SnGeSe2 in Pmc21 by r2SCAN+rVV10 => static dielectric constant ε0 27.3
ordered BaZr0.5Ti0.5O3 in Fm-3m, (001) in-plane biaxial strain of +0.5% by GGA-PBEsol => static dielectric constant ε0 130.5
Cu2BeCl4 in I-42m by r²SCAN => static dielectric constant ε0 5.5
C3Si in P3m1, +2.4% shear, axes [0001] and [1-100] by GGA-PBEsol => static dielectric constant ε0 8.9
Mg2ZnAsP in P2/m by r²SCAN => static dielectric constant ε0 27.9
GaTeI in Pnnm by r2SCAN+rVV10 => static dielectric constant ε0 9.7
Li2CN2 in R-3m by r²SCAN => static dielectric constant ε0 5.6
wurtzite AlN in P63mc, uniaxial strain ε = +1% along [11-20] by GGA-PBEsol => static dielectric constant ε0 8.7 [observed: unstrained AlN (P63mc): static permittivity 8.8 (298 K)]
YScInN3 in P3m1, (10-10) in-plane biaxial strain of +0.8% by GGA-PBEsol => static dielectric constant ε0 48.6
ordered WS1.5Te0.5 in Pmc21, uniaxial strain ε = -1.2% along [100] by PBE+D3(BJ) => static dielectric constant ε0 13.4
KAuO2 in Cmcm by GGA-PBEsol => static dielectric constant ε0 6.3
Ga2S3 in R3m by r2SCAN+rVV10 => static dielectric constant ε0 12.0 [observed: Ga2S3 (γ, F-43m): static permittivity 7.5 (298 K, infrared reflectivity)]
ordered Sn0.5Si0.5O2 in Cmmm, (001) biaxial strain, ε∥ = -3%, ε⊥ = 0 by GGA-PBEsol => static dielectric constant ε0 11.9
β-Zr2O(PO4)2 by r²SCAN => static dielectric constant ε0 11.0
Sr(IO3)2 in P21 by r²SCAN => static dielectric constant ε0 10.6
ferroelectric LiNbO3 in R3c by GGA-PBEsol => static dielectric constant ε0 38.4 [observed: static permittivity 28 (single crystal, 298 K, component along modulating field)]
TlBa2NbO6 in R-3 by HSE06 => static dielectric constant ε0 43.9
orthorhombic FeS2 by LDA (remark: doubtful) => static dielectric constant ε0 26.9 [observed: FeS2 (Pa-3): static permittivity 24.11]
M-YNbO4 by HSE06 => static dielectric constant ε0 19.8
LiInSe2 in R-3m by r2SCAN+rVV10 => static dielectric constant ε0 25.3 [observed: LiInSe2 (orthorhombic, Pna21): static permittivity 8.5]
ordered AlP0.5As0.5 in P3m1, (0001) in-plane biaxial strain of +2.4% by GGA-PBE => static dielectric constant ε0 11.4
jeppeite (K2Ti6O13) by HSE06 => static dielectric constant ε0 34.0
Al2VO4(PO4) in P1 by r²SCAN => static dielectric constant ε0 4.9
gamma-P3N5 in Imm2, (001) in-plane biaxial strain of -1.2% by GGA-PBEsol => static dielectric constant ε0 10.2 [observed: P3N5 (amorphous): static permittivity 4.4 (film, 298 K, plasma-deposited, independent of frequency)]
CsPb2ClF4 in R-3m by r2SCAN+rVV10 => static dielectric constant ε0 11.3
KNa2AgBr4 in I-4m2 by r2SCAN+rVV10 => static dielectric constant ε0 12.0
bixbyite In2O3 by r²SCAN => static dielectric constant ε0 10.5
LaYO3 in P3m1 by GGA-PBEsol => static dielectric constant ε0 21.7 [observed: LaYO3 (Pnma): static permittivity 29 (film, La2O3 and Y2O3 combined 1:1)]
NaCaHF2 in R-3m by r²SCAN => static dielectric constant ε0 10.1
NaLi5P2 in P3m1, +1% biaxial strain in the (0001) plane by GGA-PBEsol => static dielectric constant ε0 12.5
MgZnSe2 in P3m1, +2.4% biaxial strain in the (0001) plane by GGA-PBE => static dielectric constant ε0 9.6
CsCu3O2 in P-3m1 by r²SCAN => static dielectric constant ε0 8.0